Simulation summary

Formula	Space group	Case	Method	Result	experiment
CuNb5Rh4	P4/mmm, tetragonal	-	DFT-r2SCAN	electric field gradient Vzz at Cu -1.61 ×10²¹ V/m²; electric field gradient asymmetry η at the copper nucleus 0.00; unsigned quadrupole coupling constant (QCC) of Cu 8.56 MHz; highest pure quadrupole resonance frequency of copper 4.28 MHz	-
Y2Cu2O2TeSe	P4mm	-	r2SCAN + SOC	undoped conductivity σ divided by scattering time τ at 900 K 0.00086 ×10¹⁸ per Ω m s	-
GdPPt	P-6m2, hexagonal	-	DFT-r2SCAN	gadolinium 5d occupation number per atom 2.1; occupied Gd 5d band center relative to the Fermi level -3.21 eV; gadolinium 4f occupation number per atom 7.1; occupied Gd 4f band center relative to the Fermi level -5.41 eV; platinum 5d occupation number per atom 8.9; occupied Pt 5d band center relative to the Fermi level -3.98 eV	-
lithium vanadyl phosphate	Pnma, orthorhombic	-	r2SCAN+U	u_rms(P) along a at 298 K 0.067 Å; r.m.s. amplitude of vibration of phosphorus parallel to the b axis at 298 K 0.057 Å; rms thermal displacement of P atoms parallel to c at 298 K 0.058 Å; u_rms(O) along a at 298 K 0.088 Å; r.m.s. amplitude of vibration of oxygen parallel to the b axis at 298 K 0.090 Å; rms thermal displacement of O atoms parallel to c at 298 K 0.080 Å	-
cubic TaC (100) with an AlB2-type YSi2 (10-10) overlayer	-	-	r2SCAN+rVV10	ideal work of separation (W_sep) 1.47 J m⁻²; minimum distance across the interface d_min 1.87 Å; Φ(YSi2) − Φ(TaC) 1.00 eV	-
RbPaO2S	P4mm	-	DFT-r2SCAN	m*_DOS (electrons) 10 m_0; effective conduction band density of states (300 K) 8.2e+20 cm⁻³; E_CB2 − E_CB1 0.01 eV; effective mass of a hole (m*h) 1.2 m_0; density of states effective mass of holes 2.8 m_0; Nv at 300 K 1.2e+20 cm⁻³	-
Gd3Y13O24	P1	U: 5, valence: 3	r2SCAN+U, with Gd³⁺ and U = 5 eV	position of the highest occupied 4f level (r2SCAN+U) -4.4 eV; energy position of the first unoccupied 4f state from r²SCAN+U 7.4 eV	-
F8K2NaPu	I4/mmm, tetragonal	-	r2SCAN+U	energy above the convex hull 16 meV/atom; theoretical density 4.44 g/cm^3	-
Cu3S3Sc	R-3, rhombohedral	at T = 300 K	DFT-r2SCAN	κL 1.3 W/m·K; phonon thermal conductivity of the isotopically pure crystal 1.3 W/m·K; lattice thermal conductivity at a grain size of 100 nm 1.0 W/m·K; lattice thermal diffusivity (D_lat) 0.54 mm²/s; constant-volume heat capacity 2.36 MJ/(m³ K); heat-capacity-weighted anharmonic phonon linewidth as a percentage of frequency 6.8	-
MgMnPtRh	F-43m, cubic	-	DFT-r2SCAN	d ln μ/d ln V of the magnetic moment μ 0.30; bulk modulus −V(∂P/∂V) 153 GPa	-
BaCuN	C2/c, monoclinic	-	DFT-r2SCAN	cell volume per atom 20.7 Å3/atom	volume = 20.67 Å³/atom (diffraction)
CdMg2Se3	Cc, monoclinic	-	r2SCAN+rVV10	theoretical density 4.11 g/cm^3; E_compound − E_competing phases 17 meV/atom; crystal binding energy relative to isolated atoms 3.39 eV per atom	-